First-principles data

orthorhombic LiCN [Pnma, orthorhombic] was studied in HSE06, where its average volume per atom equals 17.9 A^3/atom. In experiments on it, the volume is 17.69 Å³/atom (diffraction).
hexagonal Am [P6₃/mmc, hexagonal] was studied in r2SCAN (remark: metallic, and in good metals electrons carry most of the heat), where its B/G equals 1.66, its longitudinal sound velocity equals 1.85 km s⁻¹, its shear-wave speed cs equals 1.07 km s⁻¹, its average speed of sound equals 1.19 km s⁻¹, its Debye characteristic temperature equals 109 K and its lower limit of lattice thermal conductivity equals 0.21 W m-1 K-1. When it is measured, the Debye temperature is 121 K (compiled low-temperature limit).
tetragonal YPd₂Si₂ [I4/mmm, tetragonal] was studied in r2SCAN, where its phonon energy ħω below which 50% of the resistivity ρ(77 K) arises equals 13 meV.
Within WC, trigonal Pt₇ZnCu [P312, trigonal] (remark: doubtful: it includes the strain energy of another functional's geometry) is found to have a Pt₇Cu₂–Pt₇Zn₂ mixing energy (P-31m endmembers as reference) of -13.47 meV/atom.
Y2AgP2O [C2/m] was studied in HSE06 + spin-orbit coupling, where its Seebeck coefficient α without doping (third most conductive axis, T = 300 K) equals 724 μV K⁻¹, its Seebeck coefficient α without doping (third most conductive axis, T = 600 K) equals 461 μV K⁻¹ and its Seebeck coefficient α without doping (third most conductive axis, T = 900 K) equals 376 μV K⁻¹.
Within r2SCAN, tetragonal MgPt₃Zn₂ [P4/mmm, tetragonal] is found to have a modulus of elasticity in shear of 71.1 GPa, a Young's modulus of 188 GPa, a Poisson's ratio of 0.32, a density ρ of 14.1 g/cm3, a bulk modulus of 174 GPa and a universal anisotropy of 0.75.
monoclinic CaP₇(10-1) [P2₁/c, monoclinic] (terminated by Ca over 2 P, from the bulk band edges) was studied in r2SCAN, where its surface electron affinity χ equals 3.20 eV.
BaMgAu [P31m] was studied in r2SCAN, where its unit-cell edge length a equals 8.323 Å and its c-axis length equals 4.439 Å.
Within r2SCANh, monoclinic MgCdSi₂As₄ [Pc, monoclinic] is found to have a net magnetization of 0.00 μ_B/atom.
monoclinic Y₄NiS₃ [P2/c, monoclinic] was studied in r2SCAN, where its λep⟨(ħω)²⟩ in r²SCAN, including any correction for spin–orbit coupling equals 82 meV² and its logarithmic average phonon frequency ω_log equals 14.0 meV.
Within r2SCAN, monoclinic Mg₇Sn₅ [C2/m, monoclinic] is found to have a N_5s(EF) of Sn in states/(eV·Sn atom) of 0.035 and a N_5p(EF) of Sn in states/(eV·Sn atom) of 0.53.
Within RPA@r2SCAN, tetragonal MgTaPt₂ [P4/mmm, tetragonal] is found to have an E_form of -0.77 eV atom⁻¹.
orthorhombic Ca₃PbTe₄ [Cmmm, orthorhombic] was studied in r2SCAN+rVV10, where its Ca–Te nearest-neighbor distance equals 3.16 Å and its Pb–Te nearest-neighbor distance equals 3.23 Å.
monoclinic CaGa₇ [C2/m, monoclinic] was studied in r2SCAN, where its average volume per atom equals 19.9 A^3/atom.
Within r2SCAN, cubic SrCaB₁₂ [Fm-3m, cubic] is found to have an imaginary part of the dielectric constant due to interband transitions at 3 eV of 6.6 and an imaginary part of the dielectric constant due to interband transitions at 5 eV of 7.8.
Within r2SCAN, cubic LaAgAuSn [F-43m, cubic] is found to have an average QTAIM charge of La of 1.55 e, an average QTAIM charge of Ag of -0.47 e, an average QTAIM charge of Au of -1.00 e and an average QTAIM charge of Sn of -0.08 e.
In2STe2 [Imm2] was studied in HSE06, where its average volume per atom equals 34.3 A^3/atom.
triclinic C₁₅H₁₂N₂OS [P-1, triclinic] was studied in r2SCAN+rVV10, where its incompressibility equals 12 GPa.
orthorhombic Ag₂HgCdF₈ [F222, orthorhombic] was studied in r2SCAN, where its ΔE_hull equals 23 meV/atom, its cohesive energy (E_coh) equals 2.87 eV atom⁻¹, its density ρ equals 6.89 g/cm3 and its energy of formation including the spin-orbit interaction equals -1.668 eV atom⁻¹.
tetragonal Mg₂HgCdSe₄ [I-42m, tetragonal] was studied in HSE06, where its calculated smallest valence-to-conduction band separation at the same k-point equals 1.94 eV.
YInS3 [R-3] was studied in r2SCAN, where its C15 equals 10.0 GPa.
cubic CaMnF₆(311) [Fm-3m, cubic] (terminated by F over a half-occupied layer of Ca and 2 F, from the bulk band edges) was studied in r2SCAN+U, where its surface ionization potential (IP) equals 9.80 eV.
Within r2SCAN with HSE06 band edges, a Ta vacancy in alumotantite (AlTaO₄) is found to have a ZPL position for electron capture by a center of charge -4 of 2.90 eV, a lattice relaxation energy for electron capture by the -4 charge state of 1.79 eV, a mean phonon energy Eph for capture of an electron by the -4 charge state of 66 meV, a Huang–Rhys factor (lower bound) for electron capture in the -4 charge state of 27.1, a classical barrier for nonradiative electron capture in the -4 charge state of 0.17 eV and a free-to-bound emission peak (radiative electron capture, initial q = -4) of 1.11 eV.
Within r2SCAN, orthorhombic Sc₃ZnO [Cmcm, orthorhombic] is found to have a C11 of 197 GPa, a C12 of 56.8 GPa, a C13 of 59.8 GPa, a C22 of 157 GPa, a C23 of 71.8 GPa and a C33 of 190 GPa.